DFT results

rVV10 gives C₆Br₄O₆Ru₂ (space group C2/m) (at 2 GPa) a theoretical VBM–CBM gap of 2.02 eV.

r2SCAN with HSE06 band edges gives the point defect F_O in α-PbO2-type germanium dioxide (space group Pbcn) (in the growth that favours it most) (remark: further charges may be stable) an E_f(q = +1, E_F = E_VBM) of -2.55 eV and an E_f(q = 0, E_F = E_VBM) of 1.40 eV.

r2SCAN and r2SCAN+rVV10 predicts that KP (space group P212121) (remark: signs depend on the cell's orientation) has an optical-phonon contribution to the Pockels tensor element r41 of 0.37 pm/V, an optical-phonon contribution to the Pockels tensor element r63 of 0.30 pm/V and an optical-phonon contribution to the Pockels tensor element r52 of 0.06 pm/V.

r²SCAN gives Ni₂Co₃Fe₃ (space group Immm) a bulk modulus B of 200 GPa.

r²SCAN predicts that Hf3Ni3Bi4 (space group I-43d) has a Hf 5d orbital occupancy per atom of 3.0, an occupied Hf 5d band centre relative to the VBM of -2.30 eV, a Ni 3d orbital occupancy per atom of 8.9, an occupied Ni 3d band centre relative to the VBM of -1.99 eV, a Bi 6s orbital occupancy per atom of 1.7 and an occupied Bi 6s band centre relative to the VBM of -11.38 eV.

r2SCAN+rVV10 gives YSbSe₃ (space group P2₁/m) (at 600 K) a 50% quantile of the κ_L-weighted phonon frequency distribution of 31 cm⁻¹ and a 90% quantile of the κ_L-weighted phonon frequency distribution of 89 cm⁻¹.

r2SCAN+rVV10 predicts that non-crystalline Ga₃₀Ge₁₀Te₄₄Se₁₆ (remark: a learned potential made the glass) has a Born effective charge averaged over Ga atoms of 2.47 e, a Born effective charge averaged over Ge atoms of 2.03 e, a Born effective charge averaged over Se atoms of -2.00 e and a Born effective charge averaged over Te atoms of -1.39 e.

r²SCAN gives Ag₃CoTi₄ (space group P4/mmm) a N(E) within ~0.2 eV of E_F of 0.883 states/eV per atom, a spin polarization near the Fermi level of 27.80 % and a largest local magnetic moment (spin contribution) of 1.330 μB.

r²SCAN gives Sc2IrPd3Si4 (space group P-4m2) a ΔE_f of -0.83 eV atom⁻¹.

r²SCAN gives BaYCuS3 (space group Cmcm) (+2.25% shear strain between [001] and [010]) an avg. NN distance r_NN of 2.538 angstrom, a minimum first-shell coordination distance d_min of Cu of 2.326 angstrom and a maximum first-shell bond length around copper of 2.400 angstrom.

HSE06 gives the point defect Cl_O in 2H-copper indium oxide (space group P6₃/mmc) a charge-state transition level (1+/0) referenced to the VBM of 1.58 eV and a charge-state transition level (1+/0) under the CBM of 0.10 eV.

r²SCAN predicts that Cu₃KS₂ (space group C2/m) has a stiffness matrix element C11 of 113 GPa, a stiffness matrix element C12 of 29.2 GPa, a stiffness matrix element C13 of 28.2 GPa, a stiffness matrix element C22 of 103 GPa, a stiffness matrix element C23 of 30.7 GPa and a stiffness matrix element C33 of 69.7 GPa.

r2SCAN with HSE06 band edges gives the point defect K_Ba in SrBa₂O₃ (space group Immm) (remark: further charges may be stable) a zero-phonon line energy E_ZPL for capture of an electron by the defect with charge 0 of 3.13 eV, a Franck-Condon shift d_FC for capture of an electron by a center of charge 0 of 0.79 eV, a ⟨ħω⟩ (e⁻ capture, initial q = 0) of 33 meV, a lower bound on the electron–phonon coupling strength (Huang–Rhys S) for electron capture at defect charge 0 of 24.2, a classical electron capture barrier ΔE_b (initial charge 0) of 1.73 eV and a peak photon energy emitted if electron capture by the 0 charge state is radiative of 2.34 eV.

r2SCAN+rVV10 predicts that C₅H₁₁KO₈S (space group P2₁) has a distance to the convex hull of 177 meV atom⁻¹, an E_coh of 4.32 eV atom⁻¹ and a ρ of 2.02 g cm⁻³.

PBEsol predicts that BiAuLaNa (space group F4̄3m) has an isotropic shear modulus μ (Hill approximation) of 19.26 GPa, an E_VRH of 51.31 GPa, an elastic stiffness constant C11 of 81.22 GPa, an elastic stiffness constant C12 of 35.84 GPa and an elastic stiffness constant C44 of 17.26 GPa.

HISS predicts that a (110) slab of PtCaAs (space group Pmc2₁) (11.7 Å film) has a theoretical VBM–CBM gap of 0.68 eV. Experimentally, bulk PtCaAs (I41md) has a band gap of 0 eV (a metal, no gap).

PET-OMat-S (machine-learned potential) gives Mn₃CrTa₄ (space group P4/mmm) a ΔE_f of -0.23 eV atom⁻¹.

r2SCAN+SOC predicts that Pd₄WTi₅ (space group P4/mmm) has a magnetocrystalline anisotropy coefficient of -0.33 MJ/m³, an E_MCA of -0.11 meV per magnetic atom and a spin-only saturation magnetization μ₀M_s of 0.10 T.

r2SCAN+rVV10 with HSE06 band edges predicts that the point defect F_Se in BaAsSe₃ (space group P2₁/c) (site 4e at 0.13 0.19 0.95, in the growth that favours it most) (remark: further charges may be stable) has an E_f(q = +1, E_F = E_VBM) of 0.56 eV and an E_f(q = -1, E_F = E_VBM) of 2.44 eV.

r²SCAN predicts that Cr₈B (space group Pmmm) has a ρ of 6.58 g cm⁻³, an energy relative to the most stable decomposition products of 33 meV atom⁻¹, an E_coh of 3.85 eV atom⁻¹ and an electronic density of states at the Fermi level N(E_F) of 0.19 per eV per atom.

r²SCAN predicts that SrMgInAl2 (space group Imm2) has an absorptive part of the interband relative permittivity at 0.5 eV of 15, an absorptive part of the interband relative permittivity at 0.75 eV of 18, an absorptive part of the interband relative permittivity at 1 eV of 25, an absorptive part of the interband relative permittivity at 1.25 eV of 23, an absorptive part of the interband relative permittivity at 1.5 eV of 25 and an absorptive part of the interband relative permittivity at 2 eV of 31.

r²SCAN gives AlPtO₄ (space group I4₁md) (at 300 K) a cubic anharmonic force as a percentage of the harmonic force at classical thermal displacements of 11, a percent 4-phonon contribution to τ⁻¹ of heat-carrying phonons of 2 and a Wigner coherence term as a percentage of total κ_L of 1.

r2SCANh gives SnCuLaS₃ (space group P2₁/m) (+2% biaxial strain in the (001) plane, other dimensions held) a theoretical VBM–CBM gap of 2.04 eV.

OFR2 predicts that diamond-cubic germanium (space group Fd3̄m) has a G (polycrystalline average) of 54.6 GPa, an isotropic modulus of elasticity E of 127 GPa, an orientation-averaged Poisson's ratio of 0.163, an elastic stiffness constant C11 of 117 GPa, an elastic stiffness constant C12 of 35.8 GPa and an elastic stiffness constant C13 of 35.8 GPa. Experiment gives it a shear modulus of 55.7 GPa (isotropic average), a Young's modulus of 130 GPa, a Poisson's ratio of 0.278 (close to -s12/s11, cube-axis value), a C11 of 129 GPa (diamond) and a C12 of 48 GPa (single crystal, 300 K).

r2SCAN with HSE06 band edges gives C on Al's site in Al6C3N2 (space group R-3m) (site 6c at 0 0 0.19, in the growth that favours it most) (remark: further charges may be stable) a formation energy (E_F = E_g/2) of 2.26 eV.

r2SCAN+rVV10 predicts that UCl₃·6H₂O (space group P2/c) has a total magnetic moment per atom of 0.14 Bohr magnetons per atom.

r²SCAN predicts that Sr₃BO₃P (space group P6₃/mmc) has a ⟨q_Bader⟩(Sr) of 1.53 e, a ⟨q_Bader⟩(B) of 2.40 e, a ⟨q_Bader⟩(P) of -2.11 e and a ⟨q_Bader⟩(O) of -1.63 e.

r2SCAN+SOC predicts that C₁₂H₆O₄S₄ (space group P2₁/c) has an energy separation of the spin-split valence bands of 0.00 meV, a linear spin-splitting coefficient for holes of 0.00 eV Å, a spin splitting of the conduction band of 0.00 meV and a spin-splitting coefficient α_CB of 0.00 eV Å.

r²SCAN gives PtRh₃Sr₂Ge₄ (space group P4̄m2) an absorptive part of the interband relative permittivity at 3 eV of 8.9 and an absorptive part of the interband relative permittivity at 5 eV of 5.9.

r2SCAN+U predicts that 4H-barium manganite has a distance to the convex hull of 10 meV atom⁻¹ and a ρ of 6.26 g cm⁻³. When BaMnO3 (β, hexagonal, P63/mmc) is measured, the density is 6.11 g/cm³ (X-ray density).

r2SCAN-L predicts that BiY₆O₁₂ (space group R3̄) (-1.6% uniaxial strain along [0001]) has a theoretical VBM–CBM gap of 0.00 eV.

DD-r2SCANH with spin-orbit coupling predicts that zinc silicate phase IV has a theoretical VBM–CBM gap of 6.32 eV. As measured, Zn2SiO4 (willemite, R-3) has a band gap of 5.4 eV.